Calculated properties

We ran r2SCAN on rhombohedral BN and found that its theoretical Eg^dir is 5.347 eV. Experimentally, BN (hexagonal (h-BN), P63/mmc) has a smallest direct gap of 6.4 eV (film, 300 K, photocurrent spectroscopy).
When MnPd₂ intermetallic in Pnma, #62 is calculated with r2SCAN, the magnetic moment is 0.00 Bohr magnetons per atom.
We ran PBEsol+DMFT on PdTeO3 in P21/m and found that its maximum PM-phase persistent d-shell moment is 0.000 μ_B and its max. d-shell μ_inst is 0.800 μ_B.
When CuZnF₄ (copper zinc fluoride) in I4̄, #82 is calculated with HSE06, the theoretical minimum direct energy gap is 5.78 eV.
When LiCl (100) grown on monoclinic Al₂O₃ (100) is calculated with r2SCAN+rVV10 with HSE06 band edges, the valence band lineup (film measured from the substrate) is 0.00884 eV and the conduction band lineup (film measured from the substrate) is 1.26 eV.
When lacunar spinel AlV₄S₈ in F4̄3m, #216 is calculated with optB86b-vdW, the unit cell dimension a is 9.598 Å. Measurements on AlV4S8 (F-43m) find a = 9.656 Å (X-ray powder diffraction).
When Ca₆AgZn₅ intermetallic in Cmmm, #65 is calculated with r2SCAN, the modulus of rigidity is 24.2 GPa, the Young's modulus (Y) is 59.7 GPa, the Poisson's ratio is 0.23, the mass density is 3.82 g/cm³, the bulk modulus is 37.6 GPa and the universal elastic anisotropy index is 0.43.
We ran r2SCAN on Mg₂PdPt₃Si₄ (magnesium palladium platinum silicide) in P4̄m2, #115 and found that its nearest-neighbour Pt–Si distance is 2.36 Å, its nearest-neighbour Pd–Si distance is 2.45 Å and its nearest-neighbour Mg–Si distance is 2.97 Å.
We ran r2SCAN on Na₂Li₃TlBr₆ (sodium lithium thallium bromide) in C2/m, #12 and found that its Eg (r2SCAN, no SOC) is 3.25 eV.
When a Ho-for-Na substitution in Na$_4$MgTeO$_6$ in C2, no. 5 (crystallographic site 2b, atomic coordinates (0, 0.16, 0.5)) is calculated with r2SCAN with HSE06 band edges (remark: further charges may be stable), the full width at half maximum of the emission band at 300 K for hole capture at charge 0 is 0.67 eV.
When 119Sn Mössbauer spectroscopy of ScRuIrSn intermetallic in F4̄3m, #216 is calculated with r2SCAN, the chemical isomer shift of tin relative to SnO₂ or CaSnO₃ is 1.17 mm/s and the quadrupolar splitting for Sn is 0.00 mm/s.
We ran HSE03 on CuAuSn intermetallic in R3̄m, #166 and found that its theoretical energy band gap is 0.00 eV.
We ran HSE06 on Bi substituting for Ge (site 2 of 3) in CaGeO3 wollastonite in P-1 (1 in 6) and found that its ΔE_sub is 4.40 eV.
We ran r2SCAN+rVV10 on amorphous Hf55Si34Al11 oxynitride with 50% N (remark: a learned potential made the glass) and found that its ρ is 7.15 g/cm³.
When NaLi₄Cl₅ (sodium lithium chloride) in C2/m, #12 is calculated with r2SCAN, the effective mass of electrons at an angle of 12° to the crystallographic c axis is 0.47 m0 and the electron effective mass perpendicular to that direction is 0.48 m0.
We ran r2SCAN on petedunnite (CaZnSi₂O₆) in C2/c, #15 (300 K) and found that its phonon thermal conductivity along the a axis is 4.2 W/(m·K), its lattice thermal conductivity along the b axis is 3.8 W/(m·K) and its lattice thermal conductivity κl in the c direction is 7.5 W/(m·K).